First-principles data

orthorhombic Li4CaB10O16(OH)4 [Pnc2, no. 30], substitutional Si on the B site, site 2b at 0.5 0 0.97 by HSE06 => E(1+/1−) - E_VBM 4.64 eV, E_CBM - E(1+/1−) 2.21 eV
tetragonal ZnMoO4 [I4_1/a, no. 88] by r²SCAN => lowest q = 0 optical phonon frequency ν_opt (minus sign if imaginary) -51.16 cm^-1
monoclinic MgGeF6·6H2O [P2_1/c, no. 14] by r²SCAN+rVV10 shifted to the HSE06 gap => refractive index n along [010] at λ = 589 nm 1.37, refractive index at 589 nm in a direction 35° from the a axis 1.37, index of refraction at 589 nm for light polarized 43° from the c-axis 1.40
wurtzite LaN by r²SCAN (remark: signs depend on the cell's orientation) => piezoelectric matrix element d15 (strain-charge form) -3.0 pC/N, piezoelectric matrix element d31 (strain-charge form) -29.4 pC/N, piezoelectric matrix element d33 (strain-charge form) 82.8 pC/N
Cs2PuI5Cl [I4mm] by HSE06 => calculated VBM–CBM gap 1.31 eV
tetragonal Cu2FeCl4 [I-42m, no. 121] by HSE03 => magnetic moment per atom 0.00 μB/atom
monoclinic Ca2MoO5 [C2, no. 5], -2.25% biaxial strain in the (001) plane by HSE06+BSE => binding energy E_bind of the lowest momentum-direct exciton 1.658 eV, lowest optically allowed excitonic transition energy 3.316 eV, refractive index n at 589 nm with electron-hole interaction 2.055
triclinic BiAlBr6 [P-1, no. 2] by r²SCAN+rVV10 => abs(CQ) for Al 3.30 MHz, highest pure quadrupole resonance frequency of aluminum 0.976 MHz
hexagonal Ti10Al3Sb3 [P-62m, no. 189] by r²SCAN => absorptive part of the interband relative permittivity at 3 eV 11, absorptive part of the interband relative permittivity at 5 eV 8.6
ZB InP, S-Zn pair (S_P–Zn_In) by r²SCAN => energy of the lowest-lying structure found with net charge 0 and pair distance 4.9 Å, referenced to the closest pair 0.17 eV
rhombohedral K2Na2HgAs2 [R-3m, no. 166] by r²SCAN+rVV10 => ΔHf -0.49 eV per atom
hexagonal NdCuSi [P6_3/mmc, no. 194] by r²SCAN => a-axis plasma energy 3.4 eV, c-axis plasma frequency 1.6 eV
Ag4CuAuNb2Te8 [I-4m2] by PET-OMat-S (machine-learned potential) => mean atomic volume 32.1 Å3/atom
tetragonal HfNb2WN2 [P4mm, no. 99], neutral Nb vacancy (site 1 of 2), 24-atom cell, from the pure elements by PET-OMAD-S (machine-learned potential) => defect formation energy 2.68 eV
monoclinic CrWO4 [C2/m, no. 12] by HSE06 => calculated minimum direct band gap 2.01 eV, calculated density 7.99 g cm⁻³, decomposition energy (negative if stable) -26 meV atom⁻¹
tetragonal Sc5Pt2As [I4/mcm, no. 140] by r²SCAN => absorptive part of the interband relative permittivity at 0.5 eV 65, absorptive part of the interband relative permittivity at 0.75 eV 50, absorptive part of the interband relative permittivity at 1 eV 36, absorptive part of the interband relative permittivity at 1.25 eV 28, absorptive part of the interband relative permittivity at 1.5 eV 21, absorptive part of the interband relative permittivity at 2 eV 12
orthorhombic ordered MnAl2.5Ga0.5 [Cmmm, no. 65] by PBEsol => density of states within about 0.4 eV of the Fermi energy 0.422 states/eV per atom, spin polarization P close to the Fermi level 3.22 %, GH 78.37 GPa, polycrystalline Young's modulus (Hill) 194.3 GPa, max. Γ phonon freq. (computed cell) 428.4 cm^-1, highest spin moment of any atom 1.906 μB
tetragonal Y2Pd2O5 [P4_2/m, no. 84] by r²SCAN => bulk elastic modulus 158 GPa
gamma-Zn3(PO4)2 [P21/c], electrons by r²SCAN with spin–orbit coupling => maximum power factor divided by relaxation time at 300 K 2.8 ×10¹⁰ W/(m K² s), maximum power factor divided by relaxation time at 600 K 7.7 ×10¹⁰ W/(m K² s), maximum power factor divided by relaxation time at 900 K 14 ×10¹⁰ W/(m K² s)
tetragonal MgIn15Sn4 [P4/mmm, no. 123] by r²SCAN => number of electrons in occupied 5p states per Sn atom 2.3, tin 5p band centre (filled states only, Fermi level at zero) -3.02 eV
orthorhombic ZnBeTe2 [Pna2_1, no. 33] by r²SCAN => modulus of rigidity 32 GPa, Young's modulus 81 GPa
AlP [P42/mnm] by r²SCAN => elastic constant C11 109 GPa, elastic constant C12 67.5 GPa, elastic constant C13 56.3 GPa, elastic constant C33 172 GPa, elastic constant C44 39.5 GPa, elastic constant C66 32.5 GPa
orthorhombic Ca2NiAs2 [Cmc2_1, no. 36] by r²SCAN => ΔHf -0.98 eV per atom
CO2 [Pbcn], -2.25% biaxial strain in the (100) plane, other dimensions held by r²SCAN+D3(BJ) (remark: without LO-TO splitting) => highest Γ-point phonon frequency 2409 cm^-1; vs observed: CO2 (alpha-CO2 (cubic), Pa-3): highest zone-centre phonon = 2344 cm⁻¹ (film, 65 K, infrared transmission spectroscopy)
tetragonal IrPtNi3Al5 [P4mm, no. 99] by r²SCAN => cell parameter a 2.912 Å, c-axis lattice parameter 14.89 Å, calculated density 9.183 g cm⁻³, average distance from each atom to its closest neighbor 2.525 Å
triclinic MnTi5(PO4)6 [P1, no. 1] by r²SCAN+U => electric field gradient (EFG) Vzz at manganese nuclei 3.88 ×10²¹ V/m², (Vxx − Vyy)/Vzz at the Mn site 0.05, abs(CQ) for Mn 30.9 MHz, highest pure quadrupole resonance frequency of manganese 9.28 MHz
tetragonal Ca2InBi4 [I4/mmm, no. 139] by r²SCAN+rVV10 => plasma energy ħω_p 6.24 eV, r.m.s. Fermi speed 10.8 ×10⁵ m/s, interconnect figure of merit ρλ 14.6 ×10⁻¹⁶ Ω m², minimum plasma energy ħω_p 3.72 eV, ħω_p (max) 7.18 eV, resistivity–mean free path product along the best axis 11.7 ×10⁻¹⁶ Ω m²
Mg5GaSn [P4/mmm] by r²SCAN => real permittivity ε′ at 633 nm 3.1, ε2 at 633 nm 50
rhombohedral ordered CdTe0.25Se0.75 [R3m, no. 160], substitutional Co on the Cd site, site 3a at 0 0 0 by r²SCAN+rVV10 with HSE06 band edges => number of unpaired electrons per defect of charge 0 3
rhombohedral Ti2Mo2C3 [R-3m, no. 166] by r²SCAN with the coupling to phonons => electronic heat capacity coefficient γel (r2SCAN functional) 12.28 mJ/(mol K²)
tetragonal Rh5Pt3 [P4/mmm, no. 123] by r²SCAN => bulk elastic modulus 269 GPa
rhombohedral CdAl4As4S [R3m, no. 160] by GW (G0W0 from r²SCAN) => calculated minimum direct band gap 2.63 eV, quasiparticle residue at the top of the valence band 0.78, quasiparticle residue at the bottom of the conduction band 0.80, calculated band gap with SOC 2.54 eV, calculated minimum direct band gap with spin-orbit coupling 2.54 eV